* GdZrO4 in P-1: r2SCAN meta-GGA mean atomic volume 12.5 Å³ per atom
* In3Ga2AsSb4 in Cm, (010) surface, 4.4 Å film: GGA-PBEsol CBM depth below vacuum 3.79 eV
* triclinic SrAu3Sb2 in P-1, triclinic: r²SCAN+rVV10 principal component of the electric field gradient at the strontium site -1.71 ×10²¹ V/m², asymmetry parameter of the electric field gradient at Sr 0.35, Sr quadrupolar coupling constant C_Q (absolute value) 12.6 MHz, highest zero-field quadrupole resonance frequency of the Sr nuclei 2.08 MHz
* rhombohedral Ti5Al2C3(0001) on α-BaCu2Se2(100): r²SCAN+rVV10 shortest interfacial contact distance 2.49 Å, interface dipole potential step ΔV 0.17 eV
* monoclinic Na2UMoO6 in P21/c, monoclinic: r²SCAN+U convex hull distance ΔE_hull 81 meV/atom, mass density 6.24 g/cm³
* CsK2CdF5 in Immm: SevenNet-l3i5 (machine-learned potential) G_Hill 14.67 GPa, VRH-averaged elastic modulus E 38.15 GPa, Voigt-Reuss-Hill Poisson ratio ν_VRH 0.301, longitudinal wave velocity of the polycrystalline aggregate 3.708 km/s, polycrystalline transverse sound velocity 1.980 km/s, elastic Debye temperature θ_D 240.1 K
* Zr12RhIn3 in P4/mmm: r2SCAN meta-GGA ħω_p 2.51 eV, rms Fermi velocity ⟨v_F²⟩^(1/2) 2.31 ×10⁵ m/s, ρ_0λ product 19.7 ×10⁻¹⁶ Ω m², lowest Drude plasma frequency 1.93 eV, ħω_p (max) 2.76 eV, best-axis ρλ 16.4 ×10⁻¹⁶ Ω m²
* Cu6SnWSe8 in F-43m, F on Se's site, site 16e at 0.38 0.38 0.38: HSE06 hybrid DFT charge-state transition level (0/+) referenced to the VBM 1.03 eV, charge-state transition level (0/+) under the CBM 0.02 eV
* monoclinic Cd(C4H4N2)(SCN)2 in C2/m, monoclinic: G0W0 from r²SCAN calculated G₀W₀ gap 4.66 eV
* SrZn2As2 in P-3m1, As vacancy, in the growth that favours it most: r²SCAN with HSE06 band edges (remark: further charges may be stable) E_form (E_F at midgap) 2.03 eV
* amorphous Al2O3-P2O5-SiO2 (18.2 mol% SiO2 and 10.9 mol% P2O5, balance Al2O3): r²SCAN+rVV10 (remark: a learned potential made the glass) electronic dielectric constant 2.59, total static dielectric constant 6.65
* orthorhombic U2Sn2S7 in Imm2, orthorhombic: r2SCAN meta-GGA nearest-neighbour Sn–S distance 2.60 Å, nearest-neighbour U–S distance 2.67 Å
* triclinic Au(SeO3)Cl in P-1, triclinic: r²SCAN+rVV10 exfoliation energy (E_exf) 21.0 meV/Å^2, E_exf per atom 88 meV/atom, monolayer ionization energy 7.28 eV
* orthorhombic Cr7C3 in Pnma, orthorhombic: PBE0 formation enthalpy 0.30 eV/atom [experimental value: formation enthalpy -149.2 kJ/mol (298 K, adiabatic oxygen combustion calorimetry)]
* amorphous ZrO2-TiO2 (34 mol% TiO2, balance ZrO2): r²SCAN+rVV10 (remark: a learned potential made the glass) harmonic heat capacity at 500 K 0.613 J/g·K, harmonic heat capacity at 600 K 0.634 J/g·K
* CuAg4In in P4/mmm: r2SCAN meta-GGA average QTAIM charge of Cu 0.13 e, average QTAIM charge of Ag -0.09 e, average QTAIM charge of In 0.22 e
* rhombohedral Y3Co8Ni in R-3m, rhombohedral: r2SCAN meta-GGA principal component of the electric field gradient at the nickel site -4.18 ×10²¹ V/m², asymmetry parameter of the electric field gradient at Ni 0.00, Ni quadrupolar coupling constant C_Q (absolute value) 16.4 MHz, highest zero-field quadrupole resonance frequency of the Ni nuclei 8.18 MHz
* tetragonal Mg9Co3Ga4O9(001) surface in P4/mmm, tetragonal: r2SCAN meta-GGA surface energy γ 0.47 J/m^2
* tetragonal ordered GaSb0.75As0.25 in I-42m, tetragonal, Mg_Ga, in the growth that favours it most: r²SCAN+rVV10 with HSE06 band edges E_form (E_F at midgap) 0.50 eV
* La2PtAl6 in P-3m1: r2SCAN meta-GGA bulk elastic modulus 77 GPa
* monoclinic YB12H12 in C2/c, monoclinic: r2SCAN meta-GGA (remark: elastically unstable) mass density 1.49 g/cm³
* tetragonal MgRh3Al2 in P4/mmm, tetragonal: r2SCAN meta-GGA unscreened free-carrier plasma energy ħω_p 5.22 eV, lowest unscreened intraband plasma energy over electric-field directions 4.79 eV, lowest bulk plasmon energy 19.24 eV, −ε′/ε″ (633 nm) 0.10, solar-weighted absorptance of an optically thick sample 42 %, luminous transmittance T_lum for a 10 nm thin film 28 %
* tetragonal Hg5Zn2Te7 in I-4m2, tetragonal: GGA-PBEsol (remark: without LO-TO splitting) highest optical phonon frequency at Γ 174 cm^-1
* monoclinic CdSnGeO5 in C2/c, monoclinic: HSE06 hybrid DFT calculated band gap 3.48 eV